With hybrid DFT (HSE06), we obtain for Tl2Ti(IO3)6 [R-3] a calculated bandgap energy of 3.74 eV.

With DFT (r2SCAN), we obtain for Al7As2Sb5 [R3m] (+1% uniaxial strain along [11-20]) a calculated bandgap energy of 0.71 eV.

With DFT (r2SCAN), we obtain for NiRu$_3$IrPt$_2$ [Pnma] a calculated bandgap energy of 0.00 eV.

Calculations on FeCoB [Ima2] with hybrid DFT (HSE06) yield a calculated bandgap energy of 0.00 eV.

With hybrid DFT (HSE06), we obtain for Ca4TaNbO9 [P3c1] a calculated bandgap energy of 5.71 eV.

Calculations on NdPd2As2 [I4/mmm, tetragonal] with DFT (r2SCAN) (remark: 4f levels left out) yield a calculated bandgap energy of 0.00 eV.

With hybrid DFT (HSE06), we obtain for Y2TiMoO8 [I-4, tetragonal] a calculated bandgap energy of 3.82 eV.

Calculations on Zr2Zn16Al [R3m] with DFT (r2SCAN) yield a calculated bandgap energy of 0.00 eV.

Calculations on ZnAl2S4 [Fd-3m] with G0W0 with spin-orbit coupling yield a calculated bandgap energy of 4.01 eV. Experimentally, it has a band gap of 3.5 eV (single crystal, 300 K, optical absorption edge).

Calculations on Pd$_3$Au$_2$Al [Cmmm] (under biaxial strain of -3% in the (001) plane, other dimensions fixed) with DFT-PBEsol yield a calculated bandgap energy of 0.00 eV.

Calculations on orthorhombic BaCu$_2$S$_2$ with hybrid DFT (HSE06) yield a calculated bandgap energy of 2.07 eV. Experimentally, it has a band gap of 2.3 eV (α).

With hybrid DFT (HSE06), we obtain for Fr$_2$NpBr$_6$ [Fm$\bar{3}$m] a calculated bandgap energy of 3.26 eV.

Calculations on K$_3$BrCl$_2$F$_6$ [C2/m] with DFT-PBEsol yield a calculated bandgap energy of 2.97 eV.

With DFT-PBEsol, we obtain for BaAgBi [P$\bar{6}$m2] a calculated bandgap energy of 0.00 eV.

Calculations on epsilon-TaN [P$\bar{6}$2m] (P = 6 GPa) with HISS yield a calculated bandgap energy of 0.00 eV. Measurements on TaN (ε, hexagonal, P-62m) at ambient pressure find a band gap of 0 eV (a metal, no gap).

With hybrid DFT (HSE06), we obtain for Ag3NbTe2S2 [Cmm2] a calculated bandgap energy of 1.74 eV.